According to SCAN, PbSiGe2 [Pmm2, #25] has a density of states within about 0.2 eV of the Fermi level of 0.080 states/eV per atom.

At the r2SCAN+rVV10 level, ErCo(CN)6·4H2O [Cmcm, #63] shows a hole mass (along a) of 2.9 m_e, a hole mass (along c) of 3.1 m_e and a hole mass (along b) of 23 m_e.

According to r²SCAN, TaNi4Pt [F-43m] has a field gradient Vzz (Ta) of 0.00 ×10²¹ V/m², a field gradient Vzz (Ni) of -0.45 ×10²¹ V/m², a field gradient's asymmetry (Ni) of 0.00, a quadrupole coupling size (Ni) of 1.77 MHz, a highest NQR line (Ni) of 0.883 MHz and a field gradient Vzz (Pt) of 0.00 ×10²¹ V/m².

According to r2SCAN+rVV10 with HSE06 band edges, a LiH(100) [Fm-3m]/LiCoO2(0001) [R-3m] junction, lattice match 2 has a valence offset (film less substrate) of 1.66 eV and a conduction offset (film less substrate) of 1.37 eV.

At the r2SCAN+rVV10 level, NbSe2 [P63/mmc, #194] shows a calculated layer band gap of 0.09 eV and a calculated layer least direct gap within one spin of 1.23 eV.

According to r²SCAN, CsBaPaO4 [I4mm] has an energy of formation of -3.20 eV per atom.

At the r2SCAN, of the electrons alone, at long wavelengths level, Mg2Si5O12 [P2/c, #13] shows a birefringence of 0.011 and a refractive index of 1.609.

According to r2SCAN and r2SCAN+rVV10, ordered Cd0.5Zn0.5Se [P-4m2, #115] (remark: signs depend on the cell's orientation) has a Pockels coefficient (r51) of 3.24 pm/V and a Pockels coefficient (r13) of 2.84 pm/V.

At the r2SCAN+U level, MnAl2O4 spinel (temperature: 600 K) shows a lattice thermal conductivity of 8.4 W/(m K), an isotopically pure lattice thermal conductivity of 8.4 W/(m K), a lattice thermal conductivity in 100 nm grains of 6.5 W/(m K), a lattice thermal diffusivity of 2.2 mm²/s, an isochoric heat capacity of 3.78 MJ/(m³ K) and a heat capacity weighted anharmonic linewidth percent of frequency of 2.7.

According to PBEsol+DMFT, Fe4CoNi3 [Fmm2, #42] (remark: not the ground state) has a largest lasting moment of a d shell in the paramagnet of 1.663 μB and a largest instantaneous moment of a d shell of 2.301 μB.

According to r2SCAN+rVV10, BaGa2As2 [P21/c, #14] has a mean on site force constant (Ba) of 57 N/m, a mean on site force constant (Ga) of 122 N/m and a mean on site force constant (As) of 118 N/m.

At the r2SCAN+rVV10 level, (ClF)(Cl2)2 [Cm] shows an energy above hull of 50 meV/atom, a cohesive energy of 1.51 eV/atom and a density of 2.09 g/cm³.

According to r²SCAN, V2MoPt [P4/mmm, #123] has a calculated band gap of 0.00 eV.

At the r²SCAN level, Ni2RhSe4 [Imma] shows a field gradient Vzz (Rh) of -3.77 ×10²¹ V/m² and a field gradient's asymmetry (Rh) of 0.13.

According to r2SCAN+rVV10, CsCePdS3 [P21/m, #11] has a plasma frequency of 1.38 eV, a rms Fermi velocity of 3.02 ×10⁵ m/s, a resistivity times mean free path of 78.2 ×10⁻¹⁶ Ω m², a lowest plasma frequency of 0.10 eV, a highest plasma frequency of 2.35 eV and a resistivity times mean free path along best axis of 26.9 ×10⁻¹⁶ Ω m².

According to r2SCAN+rVV10 shifted to the HSE06 gap, Tl4HgF4 [I4/m, #87] has a calculated onset above band gap of 0.81 eV, an onset of direct absorption at 10 per μm of 3.51 eV, a direct absorption at 589 nm of 0.00 per μm and an efficiency of an ideal solar cell 0.5 μm thick by direct absorption of 1.8 %.

At the HSE level, the (110) facet of MgCdZn2S4 [I-42m, #121] (Zn2S2 termination above MgCdS2, from the bulk band edges) shows a surface electron affinity of 3.88 eV.

At the r²SCAN level, SrBiO2I [Cmcm, #63] (temperature: 300 K) shows a median speed (heat carriers along the best direction) of 1.6 km/s and a median lifetime (heat carriers along the best direction) of 9.6 ps.

At the r2SCAN + spin-orbit coupling level, hole transport in α-MoO3 shows a Seebeck coefficient at 600 K (doping 1e+18 per cm³) of 740 μV/K, a Seebeck coefficient at 600 K (doping 1e+19 per cm³) of 542 μV/K, a Seebeck coefficient at 600 K (doping 1e+20 per cm³) of 344 μV/K and a Seebeck coefficient at 600 K (doping 1e+21 per cm³) of 153 μV/K.

At the r2SCAN+rVV10 level, PuIBrCl [Imm2, #44] shows an electron mass within layers of 4.2 m_e, an electron density of states mass of 9.0 m_e, an effective density of conduction states at 300 K of 6.7e+20 per cm³, a distance to the next conduction band of its spin of 0.01 eV, a distance to the conduction bottom of the other spin of 1.67 eV and a hole mass of 10 m_e.

According to r²SCAN, PtSi3As2 [P1, #1] (temperature: 600 K) has a median free path (heat carriers) of 100 nm, a median speed (heat carriers) of 2.9 km/s and a median lifetime (heat carriers) of 31 ps.

At the HSE level, Cs2AgF5 [P4/mmm, #123] shows a sizes of the largest moments within atomic spheres (F) of 0.11 μB.

According to r²SCAN, TbPdZn [P-62m, #189] has an elastic constant (C11) of 132 GPa, an elastic constant (C12) of 76.5 GPa, an elastic constant (C13) of 84.3 GPa, an elastic constant (C33) of 118 GPa and an elastic constant (C44) of 32.0 GPa.

According to PET-OMat-S (machine-learned potential), Ga2B3As3Sb2 [Imm2, #44] has a shear modulus (Hill average) of 34.05 GPa, a Young's modulus (Hill average) of 89.51 GPa, a Poisson's ratio (Hill average) of 0.315, a Vickers hardness (empirical estimate) of 5.141 GPa, a longitudinal speed of sound in a polycrystal of 4.801 km/s and a transverse speed of sound in a polycrystal of 2.497 km/s.

At the PBEsol+DMFT at 600 K with a fixed double counting level, V3Fe4Ga [Im-3m, #229] (double counting: fixed, bands: pbesol, kelvin: 600) shows a magnetic ions' share of the states at the poorer edge of the gap by DMFT, taken as 0 if there is no gap or a wide band sets it of 0.00 %.

At the r²SCAN level, La3SiO2N3 [Fmm2, #42] shows an energy above hull of 26 meV/atom, a cohesive energy of 6.39 eV/atom and a density of 6.68 g/cm³.

At the r2SCAN+rVV10 level, Cd4Te3Se [R3m] (at 300 K) shows a lattice thermal conductivity of 3.3 W/(m K), an isotopically pure lattice thermal conductivity of 3.4 W/(m K), a lattice thermal conductivity in 100 nm grains of 1.9 W/(m K), a lattice thermal diffusivity of 2.7 mm²/s, an isochoric heat capacity of 1.22 MJ/(m³ K) and a heat capacity weighted anharmonic linewidth percent of frequency of 3.2.

At the r²SCAN level, ordered In0.75Al0.25P [P-43m, #215] shows a band gap's slope at 300 K (by thermal expansion) of -0.07 meV/K, a band gap's zero point shift (by thermal expansion) of -29 meV and a band gap's shift at 300 K (by thermal expansion) of -36 meV.

According to r²SCAN, La(CN2)Cl [P21/m, #11] has a volume of 16.1 Å³ per atom. When it is measured, the volume is 15.92 Å³/atom (diffraction).

At the HSE06 + spin-orbit coupling level, hole transport in RhBO3 [R-3c, #167] shows a Seebeck coefficient at 900 K (doping 1e+18 per cm³) of 890 μV/K, a Seebeck coefficient at 900 K (doping 1e+19 per cm³) of 691 μV/K, a Seebeck coefficient at 900 K (doping 1e+20 per cm³) of 493 μV/K and a Seebeck coefficient at 900 K (doping 1e+21 per cm³) of 295 μV/K.

According to r²SCAN, MgB2C [Amm2] has a bulk modulus of 161 GPa.

At the r2SCAN+rVV10 level, SrTl2Po2 [R-3m, #166] shows an electrons per atom (filled shells, Tl 6s) of 1.7, a band centre from the valence band top (filled shells, Tl 6s) of -5.64 eV, an electrons per atom (filled shells, Tl 6p) of 1.3, a band centre from the valence band top (filled shells, Tl 6p) of -3.61 eV, an electrons per atom (filled shells, Po 6p) of 4.8 and a band centre from the valence band top (filled shells, Po 6p) of -1.96 eV.